[r2SCAN+rVV10] cubic CuGaP (space group F-43m): magnetic moment = 0.00 μB per atom
[AM05] B2 TiRu (space group Pm-3m), +1.5% uniaxial strain along [111]: volume = 14.2 Å³ per atom; vs experiment: unstrained TiRu (Pm-3m): volume 14.42 Å³/atom (diffraction)
[DD-RSH-CAM] HgCd2Se2S (space group Cmc21), In on Cd's site: transition level above valence band (+1/0) = 1.59 eV, transition level below conduction band (+1/0) = 0.00 eV
[r2SCAN+rVV10] monoclinic Pb₂CdO₂Cl₂ (space group C2/m), at 300 K: cubic forces at classical thermal displacements percent of harmonic = 20, four phonon percent of heat carrying phonons scattering = 15, tunnelling percent of conductivity = 6
[r2SCAN] tetragonal AuCd₂GaO₄ (space group I-42m): lowest optical phonon at the zone centre (negative if imaginary) = -102.1 cm⁻¹
[HSE12] tetragonal BaAgGe₃ (space group I4mm): lowest optical phonon at the zone centre (negative if imaginary) = 79.55 cm⁻¹
[r2SCAN with HSE06 band edges] Cu2O (space group Pn-3m), interstitial Cu: transition level above valence band (+1/0) = 1.88 eV, transition level below conduction band (+1/0) = 0.15 eV
[r2SCAN+rVV10] BaPtP (space group P21/c): nearest neighbours (Pt–P) = 2.28 Å, nearest neighbours (Ba–P) = 3.24 Å
[r2SCAN] aluminate sodalite Cd₄Al₆O₁₂Te, at 600 K: lattice thermal conductivity = 3.1 W/(m K), isotopically pure lattice thermal conductivity = 3.3 W/(m K), lattice thermal conductivity in 100 nm grains = 2.0 W/(m K), lattice thermal diffusivity = 1.3 mm²/s, isochoric heat capacity = 2.37 MJ/(m³ K), heat capacity weighted anharmonic linewidth percent of frequency = 3.1
[r2SCAN] orthorhombic Ti₃Ru₄Ge (space group Pmmm), neutral V_Ru defect, site 1h at 0.5 0.5 0.5, Ru-rich: unrelaxed formation energy = 2.39 eV, change of net moment = 0.0 μB
[DD-RSH-CAM] rhombohedral Na₃Ag₃W₂O₆F₆ (space group R-3), V_Na defect, site 3a at 0 0 0 (remark: further charges may be stable): transition level above valence band (0/-1) = 1.89 eV, transition level below conduction band (0/-1) = 4.23 eV
[r2SCAN] hexagonal Mg₄IrPtSn₂ (space group P-6m2): formation energy = -0.54 eV per atom
[r2SCAN+U+rVV10] tetragonal Sr₃Cu₂O₄I₂ (space group I4/mmm): formation energy = -2.01 eV per atom
[SG4] monoclinic ordered In₀.₅Al₀.₅S (space group C2/c) (remark: without LO-TO splitting): highest zone-center phonon = 493 cm⁻¹
[r2SCAN] monoclinic Mg₄PI₅ (space group P2₁/m): formation energy = -1.08 eV per atom
[HSE06] trigonal MgLaSn (space group P31m), neutral V_Sn defect (next to 3 La and 6 Mg), 27-atom cell: density of states within about 0.4 eV of the Fermi level = 0.629 states/eV per atom